Calculated properties

Compound	Symmetry	Case	observed	Functional	Volume [Å³/atom]
AlRhO<sub>3</sub>	R3c, rhombohedral	-	-	DFT-HSE06	9.5
Al<sub>23</sub>O<sub>7</sub>	P3m1, trigonal	-	-	r2SCAN+rVV10	13.2
KAuO2	Pmmm	-	volume 15.75 Å³/atom (diffraction)	DFT-r2SCAN	15.9
BeCd<sub>4</sub>SSe<sub>4</sub>	Imm2, orthorhombic	-	-	DFT-PBEsol	24.9
Cd<sub>3</sub>MnS<sub>2</sub>Se<sub>2</sub>	C2/m, monoclinic	-	-	DFT-PBEsol	20.2
Cu<sub>2</sub>Cr<sub>3</sub>TaS<sub>8</sub>	R-3m, rhombohedral	-	-	DFT-r2SCAN	17.6
CsAgCdTe<sub>2</sub>	I-4m2, tetragonal	-	-	PET-OMat-S+D3(BJ) (machine-learned potential)	32.9
TiRuFeGe	F-43m, cubic	under uniaxial strain of +1.5% in the [001] direction	-	revTPSS	12.8
AuGa	Pnma, orthorhombic	-	volume 17.14 Å³/atom (diffraction)	DFT-r2SCAN	17.8
Ti<sub>2</sub>Au<sub>2</sub>C	R-3m, rhombohedral	-	-	vdW-DF3-opt2	14.6
MgZnGe	P6<sub>3</sub>/mmc, hexagonal	-	-	HSEsol	18.4
CaMgHgCl<sub>6</sub>	P-31c, trigonal	-	-	r2SCAN+rVV10	24.6
rocksalt magnesium selenide	Fm-3m, cubic	-	-	r2SCAN+rVV10	20.2
NaCl-type magnesium telluride	-	under biaxial strain of +1.5% in the (001) plane	unstrained MgTe (P63mc): volume 33.00 Å³/atom (diffraction)	DFT (LDA)	25.5
V5Mo3	P4/mmm	-1.2% uniaxial strain along [001]	-	DFT-PBEsol	13.7
AgH2OCl	Pmma	-	-	MACE-MPA-0+D3(BJ) (machine-learned potential)	14.0